{"compound": "monoclinic CuAl5Te8", "space_group": "C2", "system": "temperature: 600 K", "method": "r2SCAN+rVV10", "frequency at which the normalised accumulated lattice thermal conductivity for 100 nm crystallites reaches 50% [1/cm]": 39, "frequency at which the normalised accumulated lattice thermal conductivity for 100 nm crystallites reaches 90% [1/cm]": 83}
{"compound": "C54 TiSi2", "space_group": "Fddd", "experimental value": "volume 14.14 Å³/atom (diffraction)", "method": "r2SCANh", "atomic volume [Å3/atom]": 13.8}
{"compound": "VSnS2Se2", "space_group": "P-3m1", "method": "rVV10", "electronic density of states near the Fermi level (within about 0.2 eV) [states/eV per atom]": 0.320, "spin polarisation in the vicinity of the Fermi level [%]": 80.60, "largest single-site spin moment (m_max) [μB]": 1.211}
{"compound": "Pb8Si7C", "space_group": "R3m", "method": "r²SCAN", "E_form [eV per atom]": 0.56}
{"compound": "alpha-Bi(SeO3)Cl", "system": "electrons as charge carriers", "method": "HSE06+SOC", "Seebeck coefficient α for a doping density of 1e+18/cm³ at 300 K [uV/K]": -619, "Seebeck coefficient α for a doping density of 1e+19/cm³ at 300 K [uV/K]": -422, "Seebeck coefficient α for a doping density of 1e+20/cm³ at 300 K [uV/K]": -238, "Seebeck coefficient α for a doping density of 1e+21/cm³ at 300 K [uV/K]": -96}
{"compound": "orthorhombic MgHgZn3Te5", "space_group": "Imm2", "method": "rSCAN", "hole effective mass (harmonic mean over directions) [m_e]": 0.246}
{"compound": "orthorhombic SrCa2Ga", "space_group": "Pnma", "method": "r²SCAN", "plasma energy ħω_p [eV]": 1.28, "rms Fermi velocity ⟨v_F²⟩^(1/2) [×10⁵ m/s]": 2.24, "figure of merit ρ0λ [×10⁻¹⁶ Ω m²]": 75.0, "minimum plasma frequency [eV]": 1.14, "ħω_p (max) [eV]": 1.37, "resistivity–mean free path product along the best axis [×10⁻¹⁶ Ω m²]": 69.0}
{"compound": "orthorhombic Sc8Ru2Ag", "space_group": "Imm2", "method": "r²SCAN", "imaginary part of the interband dielectric function at 3 eV": 15, "imaginary part of the interband dielectric function at 5 eV": 6.2}
{"compound": "monoclinic RbAuI3", "space_group": "C2/m", "system": "lattice parameters and atomic positions from r2SCAN+rVV10", "experimental value": "band gap 1.11 eV (distorted double perovskite, monoclinic, powder absorption spectroscopy)", "method": "PBEsol-1/2", "calculated band gap [eV]": 0.57}
{"compound": "Rb2KInF6", "space_group": "Fm-3m", "method": "r²SCAN", "remark": "has imaginary modes", "optical dielectric constant": 2.02, "index of refraction (n)": 1.42, "Δn": 0.000, "normal-incidence reflectance below the band gap": 0.030, "αe [Å³ per formula unit]": 11.5, "highest longitudinal-optic (LO) polar mode frequency [1/cm]": 517}
{"compound": "orthorhombic K2Se5", "space_group": "P2_12_12_1", "method": "r2SCAN+rVV10", "band gap pressure coefficient [meV/GPa]": -22.9, "calculated volumetric deformation potential of the energy gap [eV]": 0.40, "calculated volume deformation potential of the minimum direct band gap [eV]": 0.63, "bulk modulus [GPa]": 17.6}
{"compound": "tetragonal Ca2MnO4", "space_group": "I4/mmm", "method": "r2SCAN+U", "stiffness coefficient c11 [GPa]": 312, "stiffness coefficient c12 [GPa]": 71.0, "stiffness coefficient c13 [GPa]": 89.5, "stiffness coefficient c33 [GPa]": 303, "stiffness coefficient c44 [GPa]": 91.3, "stiffness coefficient c66 [GPa]": 89.5}
{"compound": "rhombohedral CdIrF6", "space_group": "R-3", "method": "r²SCAN", "shear modulus G [GPa]": 13.3, "modulus of elasticity in tension [GPa]": 34.6, "Poisson coefficient": 0.30, "density [g/cm3]": 6.22, "bulk modulus [GPa]": 27.2, "A^U": 4.8}
{"compound": "amorphous Si0.51Ta0.31Hf0.18O2.155", "method": "r2SCAN+rVV10", "remark": "a learned potential made the glass; this method failed its lab check; its conductivities tend to be low", "κAF at 100 K [W/m-K]": 0.318, "κAF at 150 K [W/m-K]": 0.416, "κAF at 200 K [W/m-K]": 0.485, "κAF at 250 K [W/m-K]": 0.537, "κAF at 400 K [W/m-K]": 0.634, "κAF at 500 K [W/m-K]": 0.670}
{"compound": "orthorhombic NiIrSi2", "space_group": "Pmm2", "method": "r²SCAN", "reflectance (λ = 450 nm) [%]": 48, "reflectance (λ = 550 nm) [%]": 50, "reflectance (λ = 633 nm) [%]": 44, "reflectance (λ = 650 nm) [%]": 44}
{"compound": "orthorhombic LiZr2N3", "space_group": "Cmcm", "method": "r²SCAN", "largest principal value of the r2SCAN BTE lattice thermal conductivity tensor at 300 K [W/m-K]": 21.26}
{"compound": "tetragonal La2MgBi4", "space_group": "P-4m2", "method": "r2SCAN+rVV10", "calculated band-gap energy (incl. SOC) [eV]": 0.00}
{"compound": "Ba2Rh2Si3Ge3", "space_group": "C2", "system": "-2.25% uniaxial strain along [001], other dimensions held", "method": "r²SCAN", "remark": "without LO-TO splitting", "top zone-centre optical mode [1/cm]": 346}
{"compound": "tetragonal Sr3MgGa2", "space_group": "P4/mmm", "method": "r²SCAN", "stiffness coefficient c11 [GPa]": 44.6, "stiffness coefficient c12 [GPa]": 19.7, "stiffness coefficient c13 [GPa]": 21.3, "stiffness coefficient c33 [GPa]": 38.6, "stiffness coefficient c44 [GPa]": 29.1, "stiffness coefficient c66 [GPa]": 25.0}
{"compound": "amorphous Si–B–C–N (35 at.% Si, 11 at.% B, 46 at.% C and 8 at.% N, 2.866 g/cm3)", "method": "r2SCAN+rVV10", "remark": "a learned potential made the glass", "glass-limit thermal conductivity at 300 K from Cahill's formula [W/m-K]": 1.7, "κ_min (Cahill-Pohl, high-T limit) [W/m-K]": 2.9, "longitudinal sound velocity [km/s]": 11.0, "vT [km/s]": 6.63}
{"compound": "monoclinic Ba3Ti2VO9", "space_group": "C2/m", "method": "r2SCAN+U", "B/G ratio": 1.40, "longitudinal wave velocity [km/s]": 7.04, "shear wave velocity [km/s]": 4.26, "mean sound velocity vm [km/s]": 4.71, "Debye temperature θD [K]": 601, "κL,min [W/m-K]": 1.6}
{"compound": "orthorhombic BaGa2B2O7", "space_group": "Cmcm", "method": "r²SCAN", "rms displacement of B along the a axis at 298 K [angstrom]": 0.076, "√⟨u_b²⟩ of B at 298 K [angstrom]": 0.074, "rms displacement of B along c at 298 K [angstrom]": 0.107, "rms displacement of O along the a axis at 298 K [angstrom]": 0.081, "√⟨u_b²⟩ of O at 298 K [angstrom]": 0.086, "rms displacement of O along c at 298 K [angstrom]": 0.126}
{"compound": "C30H12O4", "space_group": "P-1", "system": "at 4 GPa", "experimental value": "C30H12O4 (P-1): optical gap 2.2 eV (film, UV-vis absorption onset)", "method": "PBEsol+D3(BJ)", "calculated band gap [eV]": 1.15}
{"compound": "orthorhombic Ca2NiRhSn2", "space_group": "Pmc2_1", "method": "r²SCAN", "CIE 1976 lightness": 72, "a*": 6, "colour coordinate b*": -4, "C* (CIELAB color)": 7}
{"compound": "Sr4PtO6", "space_group": "R-3c", "system": "electrons", "method": "HSE06+SOC", "Seebeck coefficient α for a doping density of 1e+18/cm³ at 600 K [uV/K]": -806, "Seebeck coefficient α for a doping density of 1e+19/cm³ at 600 K [uV/K]": -607, "Seebeck coefficient α for a doping density of 1e+20/cm³ at 600 K [uV/K]": -408, "Seebeck coefficient α for a doping density of 1e+21/cm³ at 600 K [uV/K]": -208}
{"compound": "orthorhombic C4H2ClN3O2", "space_group": "Pna2_1", "method": "r2SCAN+rVV10", "energy separation between the two highest valence bands [eV]": 0.00}
{"compound": "cubic RbBi2", "space_group": "Fd-3m", "method": "RPBE", "atomic volume [Å3/atom]": 40.0}
{"compound": "monoclinic CsMoO2(NO3)3", "space_group": "C2", "method": "r²SCAN", "remark": "signs depend on the cell's orientation", "d16 (SHG) [pm/V]": 1.26, "d22 (SHG) [pm/V]": 0.82, "d23 (SHG) [pm/V]": 0.52, "d14 (SHG) [pm/V]": 0.04}
{"compound": "orthorhombic ordered GeSe0.5S0.5", "space_group": "Pmc2_1", "system": "temperature: 600 K", "method": "r2SCAN+rVV10", "percentage ratio of third-order to harmonic forces under classical thermal sampling": 26, "four-phonon scattering as a percentage of all scattering of heat-carrying phonons": 18, "100 × κC/(κP + κC)": 6}
{"compound": "HoB2C2", "space_group": "P4/mbm", "system": "holes", "method": "r2SCAN+SOC", "remark": "The undoped crystal's own electrons and holes change the coefficient by 10 μV/K or more up to 10²¹ per cm³ at 300 K, up to 10²¹ at 600 K and up to 10²¹ at 900 K, and the second set's often at heavier doping and lower temperature too. Those values, of which some even have their sign reversed, hang on the overlap, and on giving electrons and holes the same relaxation time. r2SCAN can close a real gap. In the DFT code and without spin-orbit coupling, HSE06 gives these bands no gap", "Seebeck coefficient α for a doping density of 1e+18/cm³ at 300 K [uV/K]": -5, "Seebeck coefficient α for a doping density of 1e+19/cm³ at 300 K [uV/K]": -5, "Seebeck coefficient α for a doping density of 1e+20/cm³ at 300 K [uV/K]": -5, "Seebeck coefficient α for a doping density of 1e+21/cm³ at 300 K [uV/K]": -7}
{"compound": "hexagonal Fr4K2BiSb", "space_group": "P-6m2", "method": "r2SCAN+rVV10", "E_hull [meV/atom]": 8, "density [g/cm3]": 5.14, "ΔEf with SOC [eV per atom]": -0.514}
{"compound": "PaTe2Cl2", "space_group": "C2/m", "method": "r2SCAN+rVV10", "Pa spin moment magnitude (with SOC) [μB]": 0.53}